Formula	Symmetry	Case	measured	Functional	Remark	Result
trigonal Sn2Ni2ScLa	P-3m1	-	-	DFT-r2SCAN	-	lattice constant a 4.444 Å; lattice constant c 7.344 Å; density 7.120 g/cm³; mean distance to the nearest neighbour 2.753 Å; shortest distance from Sn to its first shell of neighbours 2.585 Å; longest distance from Sn to its first shell of neighbours 3.334 Å
skutterudite Os4LaSb12	-	-	a = 9.309 Å (filled skutterudite, powder X-ray diffraction)	DFT-HSE06	-	lattice constant a 9.310 Å
Tm2S3	Ia-3	-	a = 12.489 Å (diffraction)	DFT-HSE06	-	lattice constant a 12.499 Å
monoclinic Cd3Mg3S5Se	Pm	-	-	DFT-r2SCAN	-	lattice constant a 7.109 Å; lattice constant b 4.111 Å; lattice constant c 10.09 Å
Fe2Si	P-3m1	Pd substituting for Fe (next to 2 Fe and 6 Si), 1 in 24	-	DFT-PBEsol	-	lattice constant a 3.902 Å; lattice constant c 4.818 Å; mean distance from the doped site to its 8 nearest neighbours 2.512 Å; change in volume per atom 1.857 %
orthorhombic HfGeO4	Cmmm	+1% biaxial strain parallel to (001)	-	DFT-r2SCAN	-	lattice constant a 6.551 Å; lattice constant b 6.690 Å; lattice constant c 3.026 Å; density 7.892 g/cm³; mean distance to the nearest neighbour 1.942 Å; shortest distance from O to its first shell of neighbours 1.903 Å
monoclinic PtSnS2Se2	C2	-	-	DFT-r2SCAN	-	lattice constant a 8.353 Å; lattice constant b 8.719 Å; lattice constant c 4.998 Å; β of the conventional cell 121.5 °
antifluorite Li2Te	Fm-3m	-	a = 6.51 Å (cF12)	revPBE	-	lattice constant a 6.597 Å
rhombohedral Zn4Be3S5Se2	R3m	-	-	DFT-HSE06	-	lattice constant a 3.724 Å; lattice constant c 64.39 Å; density 3.909 g/cm³; mean distance to the nearest neighbour 2.233 Å; shortest distance from Be to its first shell of neighbours 2.084 Å; longest distance from Be to its first shell of neighbours 2.273 Å
hexagonal SnFe3	P6_3/mmc	-	a = 5.464, c = 4.353 Å (powder, X-ray diffraction)	DFT-PBEsol	-	lattice constant a 5.352 Å; lattice constant c 4.253 Å; density 9.010 g/cm³; mean distance to the nearest neighbour 2.499 Å; shortest distance between two atoms 2.439 Å
LaRuSn3	I4mm	In substituting for Sn (6-fold site), 1 in 15	-	DFT-r2SCAN	-	lattice constant a 4.761 Å; lattice constant c 11.11 Å; mean distance from the doped site to its 2 nearest neighbours 2.638 Å; change in volume per atom 0.088 %
tetragonal GaZn2AuBa	I4mm	-	-	DFT-r2SCAN	-	lattice constant a 4.581 Å; lattice constant c 10.58 Å; density 7.998 g/cm³; mean distance to the nearest neighbour 2.781 Å
Th3P4-type La3Te4	-	-	a = 9.621 Å (Th3P4 type)	revPBE	-	lattice constant a 9.764 Å
tetragonal MoW3GeSi7	P4mm	-	-	DFT-PBEsol	-	lattice constant a 3.213 Å; lattice constant c 15.72 Å; density 9.376 g/cm³; mean distance to the nearest neighbour 2.594 Å
orthorhombic RhCeAs	Pnma	-	a = 7.535, b = 4.308, c = 7.365 Å (on the paper's own axes)	BLYP	-	lattice constant a 7.945 Å; lattice constant b 4.565 Å; lattice constant c 7.236 Å
perovskite CoKF3	Pm-3m	-	a = 4.069 Å (perovskite)	PBE+D3	-	lattice constant a 4.085 Å
orthorhombic GeSi4C	Imm2	[010] axis strained uniaxially by +1.6%	-	DFT-r2SCAN	-	lattice constant a 3.630 Å; lattice constant b 11.07 Å; lattice constant c 5.104 Å; density 3.190 g/cm³; mean distance to the nearest neighbour 2.079 Å; shortest distance from Si to its first shell of neighbours 1.904 Å
In2Al2NP3	Pmm2	-	-	DFT-r2SCAN	-	lattice constant a 3.885 Å; lattice constant b 7.664 Å; lattice constant c 5.354 Å; density 4.069 g/cm³; mean distance to the nearest neighbour 2.209 Å
triclinic Sn2HgMgAs3P	P1	+2.25% biaxial strain parallel to (001)	-	DFT-r2SCAN	-	lattice constant a 6.180 Å; lattice constant b 6.224 Å; lattice constant c 7.238 Å; density 5.367 g/cm³; mean distance to the nearest neighbour 2.584 Å; shortest distance from Mg to its first shell of neighbours 2.567 Å
orthorhombic InAg2	Cmcm	-	-	DFT-r2SCAN	-	lattice constant a 8.961 Å; lattice constant b 5.242 Å; lattice constant c 4.831 Å; density 9.675 g/cm³; mean distance to the nearest neighbour 2.932 Å
21R-SiC	R3m	Mg substituting for Si (site 3 of 7), 3.57% Mg	-	DFT-r2SCAN	-	lattice constant a 3.088 Å; lattice constant c 53.19 Å; mean distance from the doped site to its 4 nearest neighbours 2.101 Å; change in volume per atom 1.245 %
rhombohedral TiNa2TeO6	R3	N incorporated on the O sublattice (site 2 of 2), 1/18 substitution	-	DFT-HSE06	-	lattice constant a 5.215 Å; lattice constant c 15.96 Å; mean distance from the doped site to its 2 nearest neighbours 2.034 Å; change in volume per atom 1.115 %
Ca4Al6WO16	I-43m	-	a = 9.29 Å (diffraction)	PBE+U	-	lattice constant a 9.455 Å
tetragonal NiCo2W	P4/mmm	[001] axis strained uniaxially by +1.2%	-	DFT-r2SCAN	-	lattice constant a 3.610 Å; lattice constant c 3.511 Å; density 13.08 g/cm³; mean distance to the nearest neighbour 2.518 Å; shortest distance from Ni to its first shell of neighbours 2.518 Å; longest distance from Ni to its first shell of neighbours 2.553 Å
MgLaPt2Al2	P-3m1	-	-	DFT-r2SCAN	-	lattice constant a 4.378 Å; lattice constant c 7.164 Å; density 8.481 g/cm³; mean distance to the nearest neighbour 2.711 Å
tetragonal Nb2TiCN2	I4mm	-	-	DFT-r2SCAN	-	lattice constant a 3.100 Å; lattice constant c 13.18 Å; density 7.176 g/cm³; mean distance to the nearest neighbour 2.144 Å
orthorhombic PtGe2	Pnnm	-	a = 5.779, b = 6.197, c = 2.914 Å (diffraction, on the paper's own axes)	DFT-r2SCAN	-	lattice constant a 5.769 Å; lattice constant b 6.219 Å; lattice constant c 2.963 Å; density 10.63 g/cm³; mean distance to the nearest neighbour 2.505 Å; mean distance from Pt to its 6 nearest neighbours 2.536 Å
triclinic AlGa2B2As5	P1	ordered Cm structure with 42% unlike-atom pairs	-	DFT-r2SCAN	-	lattice constant a 3.739 Å; lattice constant b 5.300 Å; lattice constant c 10.05 Å; density 4.953 g/cm³; mean distance to the nearest neighbour 2.217 Å
tetragonal PdCo4	I4/mmm	-	-	DFT-PBEsol	-	lattice constant a 2.567 Å; lattice constant c 17.25 Å; density 9.990 g/cm³; mean distance to the nearest neighbour 2.440 Å; shortest distance from Co to its first shell of neighbours 2.408 Å; longest distance from Co to its first shell of neighbours 2.631 Å
Mn6CoPt	P4/mmm	Ir substituting for Co, 1 in 4	-	DFT-PBEsol	doubtful	lattice constant a 3.590 Å; lattice constant c 7.153 Å; mean distance from the doped site to its 12 nearest neighbours 2.539 Å; change in volume per atom 1.563 %
cabriite (SnCuPd2)	-	-	a = 3.94 Å (X-ray powder diffraction, on the paper's own axes)	DFT-r2SCAN	-	lattice constant a 3.959 Å; lattice constant b 7.860 Å; lattice constant c 7.918 Å
AgNCO	P21/m	+2% biaxial strain in the (001) plane	AgNCO (P21/m): a = 5.474, b = 6.378, c = 3.417 Å (neutron powder diffraction, on the paper's own axes); unstrained AgNCO (cyanate, P21/m): density 4.09 g/cm³	r2SCAN+D3(BJ)	-	lattice constant a 3.360 Å; lattice constant b 6.274 Å; lattice constant c 5.510 Å; density 4.288 g/cm³; mean distance to the nearest neighbour 1.422 Å; shortest distance from N to its first shell of neighbours 1.199 Å